Computed values

BaLaAgO3 in P21/m was studied in DFT (r2SCAN), where its computed band gap equals 3.14 eV.

Within hybrid DFT (HSE06), ordered PbS0.5Te0.5 in R-3m is found to have a computed band gap of 0.91 eV.

Within DFT (PBEsol), Ga3Al2BAs6 in P3m1 (-0.8% (0001) biaxial strain) (remark: doubtful: the gap is so narrow that the bands may be crossed or inverted) is found to have a computed band gap of 0.09 eV.

Na2CaGe6O14 in C2 was studied in hybrid DFT (HSE06), where its computed band gap equals 4.77 eV.

Within hybrid DFT (HSE06), AgBe4SbO7 in P63mc is found to have a computed band gap of 4.26 eV.

Within DD-r2SCANH with spin-orbit coupling, Zn4In2As3I5 in Amm2 is found to have a computed band gap of 2.32 eV.

Mo3Fe8Ru in P3m1 was studied in hybrid DFT (HSE06), where its computed band gap equals 0.00 eV.

ordered LaPtSb0.25As0.75 in Imm2 was studied in HSEsol+SOC, where its computed band gap equals 0.00 eV.

Within DFT (r2SCAN), ScCuAl2 in Cmcm is found to have a computed band gap of 0.00 eV.

C19H11NO2RuS in P-1 was studied in r2SCAN+rVV10, where its computed band gap equals 2.51 eV.

Within hybrid DFT (HSE06), EuYSi4N7 in P63mc is found to have a computed band gap of 2.78 eV.

Y3ScGe4 in Cm was studied in DFT (r2SCAN), where its computed band gap equals 0.00 eV.

Within DFT (r2SCAN), SrPd3Ga9 in C2/m is found to have a computed band gap of 0.00 eV.

Cs2TiNb6O18 in P-3m1 was studied in hybrid DFT (HSE06), where its computed band gap equals 4.08 eV.

Ag3AsO4 in C2/c was studied in hybrid DFT (HSE06), where its computed band gap equals 1.30 eV. As measured, Ag3AsO4 (P-43n) has a band gap of 1.6 eV (powder).

NdCuSe2 in P21/c was studied in hybrid DFT (HSE06) (remark: 4f levels left out), where its computed band gap equals 1.61 eV.

FePd9Ga2 in P4/mmm was studied in DFT (r2SCAN), where its computed band gap equals 0.00 eV.

ordered Mg0.5Zn0.5O in P63mc (pressurized to 9 GPa) was studied in DSH, where its computed band gap equals 5.11 eV. In experiments on Mg0.5Zn0.5O (alloy), the band gap is 4.5 eV (film, metastable solid solution).

TlSr2ScO5 in Ima2 was studied in DFT (r2SCAN), where its computed band gap equals 1.38 eV.

Within r2SCAN+rVV10, MgAl2Br8 in C2/c is found to have a computed band gap of 4.62 eV.

D022 Mn3Ga in I4/mmm was studied in AM05 (remark: not the ground state), where its computed band gap equals 0.00 eV. In experiments on it, the band gap is 0 eV (tetragonal DO22, a metal, no gap).

Within hybrid DFT (HSE06), Ca2LuNi7P3 in I-4m2 (with the lattice vectors of Ca2LuPt7P3) is found to have a computed band gap of 0.00 eV.

Within hybrid DFT (HSE06), ordered Ti0.25Zr0.75Se1.5Te0.5 in P3m1 (pressurized to 4.5 GPa) is found to have a computed band gap of 0.00 eV.

Within DFT (r2SCAN), Mg3IrIn in P21/m is found to have a computed band gap of 0.00 eV.

Within DFT (r2SCAN), TiBe6 in I4/mmm is found to have a computed band gap of 0.00 eV.

Within HSEsol, TiCu2 in Cmcm is found to have a computed band gap of 0.00 eV.

HgTe in F-43m was studied in r2SCAN0, where its computed band gap equals 0.64 eV. Experimentally, it has a band gap of 0 eV (a semimetal, at an unstated temperature).

ordered Hf0.5Ti0.5NiSi in Cm was studied in DFT (LDA), where its computed band gap equals 0.75 eV.

Sc2Ti2O5Se2 in I4/mmm was studied in hybrid DFT (HSE06), where its computed band gap equals 1.29 eV.

MoS3 in Pnma (+2.4% (001) biaxial strain) was studied in B3LYP, where its computed band gap equals 1.95 eV.

MnPd14Ga in P4/mmm was studied in DFT (r2SCAN), where its computed band gap equals 0.00 eV.

Within DFT (r2SCAN), cubic perovskite LaGaO3 is found to have a computed band gap of 3.89 eV. In the lab, LaGaO3 (orthorhombic perovskite, Pnma) shows a band gap of 4.4 eV.